The ionization energy of the astatine atom is 9.32 eV.

For radon, the ionization energy is 10.75 eV.